First-principles data

cubic HgZn3S4 [P-43m] was studied in r2SCAN, where its lattice vibrational entropy at 50 K equals 39.2 J/(mol K), its lattice vibrational entropy at 100 K equals 96.0 J/(mol K), its lattice vibrational entropy at 200 K equals 192.8 J/(mol K), its lattice vibrational entropy at 298 K equals 262.4 J/(mol K), its lattice vibrational entropy at 600 K equals 395.2 J/(mol K) and its lattice vibrational entropy at 1000 K equals 496.0 J/(mol K).
Within r2SCAN, cubic TaMnRuSn [F-43m] is found to have a lattice vibrational entropy at 50 K of 7.2 J/(mol K), a lattice vibrational entropy at 100 K of 33.6 J/(mol K), a lattice vibrational entropy at 200 K of 84.4 J/(mol K), a lattice vibrational entropy at 298 K of 120.0 J/(mol K), a lattice vibrational entropy at 600 K of 187.2 J/(mol K) and a lattice vibrational entropy at 1000 K of 237.6 J/(mol K).
orthorhombic Y2CrVO8 [F222] was studied in r2SCAN+U, where its lattice vibrational entropy at 100 K equals 54 J/(mol K), its lattice vibrational entropy at 200 K equals 151 J/(mol K), its lattice vibrational entropy at 298 K equals 232 J/(mol K), its lattice vibrational entropy at 600 K equals 407 J/(mol K) and its lattice vibrational entropy at 1000 K equals 551 J/(mol K).
Within r2SCAN+rVV10, monoclinic Pr2BC [C2/m] is found to have a lattice vibrational entropy at 50 K of 14.0 J/(mol K), a lattice vibrational entropy at 100 K of 38.4 J/(mol K), a lattice vibrational entropy at 200 K of 78.0 J/(mol K), a lattice vibrational entropy at 298 K of 107.6 J/(mol K), a lattice vibrational entropy at 600 K of 168.0 J/(mol K) and a lattice vibrational entropy at 1000 K of 216.4 J/(mol K).
orthorhombic Rb3Al2(PO4)3 [Cmc2_1] was studied in r2SCAN, where its lattice vibrational entropy at 50 K equals 64 J/(mol K), its lattice vibrational entropy at 100 K equals 160 J/(mol K), its lattice vibrational entropy at 200 K equals 314 J/(mol K), its lattice vibrational entropy at 298 K equals 436 J/(mol K), its lattice vibrational entropy at 600 K equals 706 J/(mol K) and its lattice vibrational entropy at 1000 K equals 938 J/(mol K).
Within r2SCAN, D022 NbAl3 is found to have a lattice vibrational entropy at 50 K of 2.0 J/(mol K), a lattice vibrational entropy at 100 K of 16.0 J/(mol K), a lattice vibrational entropy at 200 K of 54.8 J/(mol K), a lattice vibrational entropy at 298 K of 87.2 J/(mol K), a lattice vibrational entropy at 600 K of 151.6 J/(mol K) and a lattice vibrational entropy at 1000 K of 201.6 J/(mol K).
triclinic AgScCr2O8·2H2O [P-1] was studied in r2SCAN, where its lattice vibrational entropy at 50 K equals 40 J/(mol K), its lattice vibrational entropy at 100 K equals 112 J/(mol K), its lattice vibrational entropy at 200 K equals 243 J/(mol K), its lattice vibrational entropy at 298 K equals 349 J/(mol K), its lattice vibrational entropy at 600 K equals 581 J/(mol K) and its lattice vibrational entropy at 1000 K equals 778 J/(mol K).
tetragonal CsLiCl2 [P4/nmm] was studied in r2SCAN+rVV10, where its lattice vibrational entropy at 50 K equals 26.4 J/(mol K), its lattice vibrational entropy at 100 K equals 64.8 J/(mol K), its lattice vibrational entropy at 200 K equals 120.0 J/(mol K), its lattice vibrational entropy at 298 K equals 156.8 J/(mol K), its lattice vibrational entropy at 600 K equals 224.4 J/(mol K) and its lattice vibrational entropy at 1000 K equals 274.8 J/(mol K).
Within r2SCAN, monoclinic Ca2LaTaO6 [Pc] is found to have a lattice vibrational entropy at 50 K of 17 J/(mol K), a lattice vibrational entropy at 100 K of 60 J/(mol K), a lattice vibrational entropy at 200 K of 148 J/(mol K), a lattice vibrational entropy at 298 K of 222 J/(mol K), a lattice vibrational entropy at 600 K of 376 J/(mol K) and a lattice vibrational entropy at 1000 K of 499 J/(mol K).
Within r2SCAN+U, monoclinic Ca2NiWO6 [P2_1/c] is found to have a lattice vibrational entropy at 50 K of 10 J/(mol K), a lattice vibrational entropy at 100 K of 44 J/(mol K), a lattice vibrational entropy at 200 K of 125 J/(mol K), a lattice vibrational entropy at 298 K of 195 J/(mol K), a lattice vibrational entropy at 600 K of 346 J/(mol K) and a lattice vibrational entropy at 1000 K of 467 J/(mol K).
Within r2SCAN, La2ZnRhO6 [P21/c] is found to have a lattice vibrational entropy at 50 K of 17 J/(mol K), a lattice vibrational entropy at 100 K of 62 J/(mol K), a lattice vibrational entropy at 200 K of 155 J/(mol K), a lattice vibrational entropy at 298 K of 230 J/(mol K), a lattice vibrational entropy at 600 K of 387 J/(mol K) and a lattice vibrational entropy at 1000 K of 510 J/(mol K).
Within r2SCAN+rVV10, orthorhombic SrLaAuTe3 [Pnma] is found to have a lattice vibrational entropy at 50 K of 64.8 J/(mol K), a lattice vibrational entropy at 100 K of 141.6 J/(mol K), a lattice vibrational entropy at 200 K of 236.4 J/(mol K), a lattice vibrational entropy at 298 K of 294.6 J/(mol K), a lattice vibrational entropy at 600 K of 398.4 J/(mol K) and a lattice vibrational entropy at 1000 K of 474.6 J/(mol K).
Within r2SCAN, rhombohedral Ba2Sr(BO3)2 [R-3m] is found to have a lattice vibrational entropy at 50 K of 26 J/(mol K), a lattice vibrational entropy at 100 K of 81 J/(mol K), a lattice vibrational entropy at 200 K of 178 J/(mol K), a lattice vibrational entropy at 298 K of 250 J/(mol K), a lattice vibrational entropy at 600 K of 403 J/(mol K) and a lattice vibrational entropy at 1000 K of 531 J/(mol K).
Within r2SCAN+rVV10, monoclinic BaMnSe2 [P2_1/c] is found to have a lattice vibrational entropy at 50 K of 26.0 J/(mol K), a lattice vibrational entropy at 100 K of 68.0 J/(mol K), a lattice vibrational entropy at 200 K of 127.2 J/(mol K), a lattice vibrational entropy at 298 K of 164.8 J/(mol K), a lattice vibrational entropy at 600 K of 233.2 J/(mol K) and a lattice vibrational entropy at 1000 K of 284.0 J/(mol K).
orthorhombic Cu3GeO4 [Pmn2_1] was studied in r2SCAN, where its lattice vibrational entropy at 50 K equals 22.4 J/(mol K), its lattice vibrational entropy at 100 K equals 67.2 J/(mol K), its lattice vibrational entropy at 200 K equals 144.8 J/(mol K), its lattice vibrational entropy at 298 K equals 204.8 J/(mol K), its lattice vibrational entropy at 600 K equals 328.0 J/(mol K) and its lattice vibrational entropy at 1000 K equals 426.4 J/(mol K).
Within r2SCAN+rVV10, CrSb2S6 [C2/m] is found to have a lattice vibrational entropy at 50 K of 23.4 J/(mol K), a lattice vibrational entropy at 100 K of 76.5 J/(mol K), a lattice vibrational entropy at 200 K of 181.8 J/(mol K), a lattice vibrational entropy at 298 K of 260.1 J/(mol K), a lattice vibrational entropy at 600 K of 408.6 J/(mol K) and a lattice vibrational entropy at 1000 K of 522.0 J/(mol K).
Within r2SCAN, tetragonal Na3WO4Cl [P4/nmm] is found to have a lattice vibrational entropy at 50 K of 23.4 J/(mol K), a lattice vibrational entropy at 100 K of 76.5 J/(mol K), a lattice vibrational entropy at 200 K of 171.9 J/(mol K), a lattice vibrational entropy at 298 K of 241.2 J/(mol K), a lattice vibrational entropy at 600 K of 380.7 J/(mol K) and a lattice vibrational entropy at 1000 K of 490.5 J/(mol K).
monoclinic PdSeO4 [C2/c] was studied in r2SCAN, where its lattice vibrational entropy at 50 K equals 13.8 J/(mol K), its lattice vibrational entropy at 100 K equals 38.4 J/(mol K), its lattice vibrational entropy at 200 K equals 85.2 J/(mol K), its lattice vibrational entropy at 298 K equals 124.8 J/(mol K), its lattice vibrational entropy at 600 K equals 211.2 J/(mol K) and its lattice vibrational entropy at 1000 K equals 283.2 J/(mol K).
Within r2SCAN, MgNb2O6 [Pbcn] is found to have a lattice vibrational entropy at 50 K of 5.4 J/(mol K), a lattice vibrational entropy at 100 K of 28.8 J/(mol K), a lattice vibrational entropy at 200 K of 91.8 J/(mol K), a lattice vibrational entropy at 298 K of 151.2 J/(mol K), a lattice vibrational entropy at 600 K of 282.6 J/(mol K) and a lattice vibrational entropy at 1000 K of 390.6 J/(mol K).
hexagonal Mg2Sn3O8 [P6_3mc] was studied in r2SCAN, where its lattice vibrational entropy at 50 K equals 12 J/(mol K), its lattice vibrational entropy at 100 K equals 48 J/(mol K), its lattice vibrational entropy at 200 K equals 138 J/(mol K), its lattice vibrational entropy at 298 K equals 222 J/(mol K), its lattice vibrational entropy at 600 K equals 415 J/(mol K) and its lattice vibrational entropy at 1000 K equals 572 J/(mol K).
Within r2SCAN+rVV10, Cu(AsF6)2 [P-1] is found to have a lattice vibrational entropy at 50 K of 32 J/(mol K), a lattice vibrational entropy at 100 K of 94 J/(mol K), a lattice vibrational entropy at 200 K of 220 J/(mol K), a lattice vibrational entropy at 298 K of 326 J/(mol K), a lattice vibrational entropy at 600 K of 550 J/(mol K) and a lattice vibrational entropy at 1000 K of 732 J/(mol K).
triclinic ZnAl2TeSe3 [P1] was studied in r2SCAN+rVV10, where its lattice vibrational entropy at 50 K equals 31.5 J/(mol K), its lattice vibrational entropy at 100 K equals 86.1 J/(mol K), its lattice vibrational entropy at 200 K equals 173.6 J/(mol K), its lattice vibrational entropy at 298 K equals 235.2 J/(mol K), its lattice vibrational entropy at 600 K equals 351.4 J/(mol K) and its lattice vibrational entropy at 1000 K equals 439.6 J/(mol K).
Within r2SCAN, cubic Si [Ia-3] is found to have a lattice vibrational entropy at 50 K of 0.9 J/(mol K), a lattice vibrational entropy at 100 K of 4.4 J/(mol K), a lattice vibrational entropy at 200 K of 12.8 J/(mol K), a lattice vibrational entropy at 298 K of 20.2 J/(mol K), a lattice vibrational entropy at 600 K of 35.7 J/(mol K) and a lattice vibrational entropy at 1000 K of 48.1 J/(mol K). Experiment gives Si (Fd-3m) a standard entropy of 18.8 J/(mol K) (298.15 K, evaluated compilation).
Within r2SCAN, monoclinic Ta2O5 [Cm] is found to have a lattice vibrational entropy at 50 K of 10.5 J/(mol K), a lattice vibrational entropy at 100 K of 34.3 J/(mol K), a lattice vibrational entropy at 200 K of 86.1 J/(mol K), a lattice vibrational entropy at 298 K of 131.6 J/(mol K), a lattice vibrational entropy at 600 K of 233.8 J/(mol K) and a lattice vibrational entropy at 1000 K of 317.8 J/(mol K). In the lab, Ta2O5 (phase not stated) shows a standard entropy of 34.2 cal/(mol K) (298 K).
triclinic CuZrF6 [P-1] was studied in r2SCAN, where its lattice vibrational entropy at 50 K equals 21.6 J/(mol K), its lattice vibrational entropy at 100 K equals 67.2 J/(mol K), its lattice vibrational entropy at 200 K equals 150.4 J/(mol K), its lattice vibrational entropy at 298 K equals 214.4 J/(mol K), its lattice vibrational entropy at 600 K equals 341.6 J/(mol K) and its lattice vibrational entropy at 1000 K equals 440.0 J/(mol K).
Within r2SCAN+rVV10, LaAuTe2 [Pbcm] is found to have a lattice vibrational entropy at 50 K of 41.2 J/(mol K), a lattice vibrational entropy at 100 K of 91.2 J/(mol K), a lattice vibrational entropy at 200 K of 154.0 J/(mol K), a lattice vibrational entropy at 298 K of 192.8 J/(mol K), a lattice vibrational entropy at 600 K of 261.6 J/(mol K) and a lattice vibrational entropy at 1000 K of 312.4 J/(mol K).
Within r2SCAN, Sr4Cu2WMoO12 [P4/m] is found to have a lattice vibrational entropy at 50 K of 36 J/(mol K), a lattice vibrational entropy at 100 K of 132 J/(mol K), a lattice vibrational entropy at 200 K of 320 J/(mol K), a lattice vibrational entropy at 298 K of 468 J/(mol K), a lattice vibrational entropy at 600 K of 776 J/(mol K) and a lattice vibrational entropy at 1000 K of 1020 J/(mol K).
Within r2SCAN, orthorhombic LiEuO2 [Pnma] is found to have a lattice vibrational entropy at 50 K of 6.8 J/(mol K), a lattice vibrational entropy at 100 K of 22.8 J/(mol K), a lattice vibrational entropy at 200 K of 58.4 J/(mol K), a lattice vibrational entropy at 298 K of 88.4 J/(mol K), a lattice vibrational entropy at 600 K of 150.8 J/(mol K) and a lattice vibrational entropy at 1000 K of 200.0 J/(mol K).
ZnGeN2 [P21/c] was studied in r2SCAN, where its lattice vibrational entropy at 50 K equals 3.6 J/(mol K), its lattice vibrational entropy at 100 K equals 16.8 J/(mol K), its lattice vibrational entropy at 200 K equals 45.2 J/(mol K), its lattice vibrational entropy at 298 K equals 70.4 J/(mol K), its lattice vibrational entropy at 600 K equals 127.6 J/(mol K) and its lattice vibrational entropy at 1000 K equals 175.2 J/(mol K).
Within r2SCAN, LaCuMgS3 [P21/m] is found to have a lattice vibrational entropy at 50 K of 16.8 J/(mol K), a lattice vibrational entropy at 100 K of 58.2 J/(mol K), a lattice vibrational entropy at 200 K of 133.2 J/(mol K), a lattice vibrational entropy at 298 K of 186.6 J/(mol K), a lattice vibrational entropy at 600 K of 286.8 J/(mol K) and a lattice vibrational entropy at 1000 K of 362.4 J/(mol K).
tetragonal Cu2MgO4 [I4_1/a] was studied in r2SCAN, where its lattice vibrational entropy at 50 K equals 4.2 J/(mol K), its lattice vibrational entropy at 100 K equals 23.8 J/(mol K), its lattice vibrational entropy at 200 K equals 72.8 J/(mol K), its lattice vibrational entropy at 298 K equals 119.0 J/(mol K), its lattice vibrational entropy at 600 K equals 221.9 J/(mol K) and its lattice vibrational entropy at 1000 K equals 305.9 J/(mol K).
Within r2SCAN, pyrite-type RuS2 [Pa-3] is found to have a lattice vibrational entropy at 50 K of 1.2 J/(mol K), a lattice vibrational entropy at 100 K of 9.3 J/(mol K), a lattice vibrational entropy at 200 K of 34.5 J/(mol K), a lattice vibrational entropy at 298 K of 57.0 J/(mol K), a lattice vibrational entropy at 600 K of 104.4 J/(mol K) and a lattice vibrational entropy at 1000 K of 141.3 J/(mol K). In experiments on it, the standard entropy is 48 J/(mol K) (cubic, 298 K).